DFT results

| compound | symmetry | system | expt. | functional | remark | result |
|---|---|---|---|---|---|---|
| TaRuRhCu | P4mm, #99 | - | - | PBEsol | - | lowest optical phonon at the zone centre (negative if imaginary) 115.2 cm⁻¹ |
| 1T-HfS2 | P-3m1 | - | - | optB88-vdW | - | lowest optical phonon at the zone centre (negative if imaginary) 147.6 cm⁻¹ |
| ZnO | F-43m | +2.4% biaxial strain in the (001) plane | - | PBE | - | lowest optical phonon at the zone centre (negative if imaginary) 337.9 cm⁻¹ |
| CuInSe2 | R-3m | - | - | PET-OMAD-S (machine-learned potential) | - | lowest optical phonon at the zone centre (negative if imaginary) 61.65 cm⁻¹ |
| Sn2GeSi | R3m | at 0.5 GPa | - | PET-OMAD-S (machine-learned potential) | - | lowest optical phonon at the zone centre (negative if imaginary) 39.42 cm⁻¹ |
| WVN<sub>2</sub> | P-6m2, #187 | - | - | MACE-MPA-0 (machine-learned potential) | - | lowest optical phonon at the zone centre (negative if imaginary) 148.0 cm⁻¹ |
| rock-salt ScAs | Fm-3m | +2.4% biaxial strain in the (001) plane | unstrained ScAs (Fm-3m): resistivity 219 μΩ cm (powder, 300 K, four-lead) | PBEsol | - | lowest optical phonon at the zone centre (negative if imaginary) 214.0 cm⁻¹; resistivity from phonons at 300 K (in the basal plane) 18.21 μΩ cm; resistivity from phonons at 300 K (along c) 14.99 μΩ cm; electron-phonon coupling constant λ 0.125; electrons' mean free path at 300 K 24.95 nm |
| rhombohedral aluminum carbide | - | - | - | PBEsol | - | lowest optical phonon at the zone centre (negative if imaginary) 167.1 cm⁻¹; mean lattice thermal conductivity at 300 K 26.24 W/(m K); lattice thermal conductivity across the c axis at 300 K 27.01 W/(m K); lattice thermal conductivity along the c axis at 300 K 24.69 W/(m K); mean lattice thermal conductivity at 300 K with a single isotope of each element 26.29 W/(m K) |
| HfZr<sub>3</sub>O<sub>8</sub> | C222, #21 | - | - | r²SCAN | - | lowest optical phonon at the zone centre (negative if imaginary) 116.4 cm⁻¹; mean electronic relative permittivity 4.059; long-wavelength refractive index (mean over directions) 2.015 |
| Li<sub>5</sub>Zr<sub>2</sub> | R-3m, #166 | - | - | r²SCAN | - | lowest optical phonon at the zone centre (negative if imaginary) 87.81 cm⁻¹ |
| tetragonal diplatinum silicide | - | (001) in-plane biaxial strain of +3%, no out-of-plane cell relaxation | - | PET-MAD-S 1.6 (machine-learned potential) | - | lowest optical phonon at the zone centre (negative if imaginary) 126.2 cm⁻¹ |
| Ni<sub>2</sub>InBi | Immm, #71 | - | - | PBEsol | doubtful | lowest optical phonon at the zone centre (negative if imaginary) 62.98 cm⁻¹ |
| CsBr<sub>2</sub>F | P4/mmm, #123 | - | - | PBEsol | - | lowest optical phonon at the zone centre (negative if imaginary) -29.12 cm⁻¹ |
| InGaBN3 | Imm2 | - | - | PET-OMat-S (machine-learned potential) | - | lowest optical phonon at the zone centre (negative if imaginary) 73.37 cm⁻¹ |
| Pt2LiZn | P4/mmm | - | - | r²SCAN | - | lowest optical phonon at the zone centre (negative if imaginary) 97.68 cm⁻¹ |
| zinc silicon nitride | R3m, #160 | - | - | PBEsol | - | lowest optical phonon at the zone centre (negative if imaginary) 163.5 cm⁻¹ |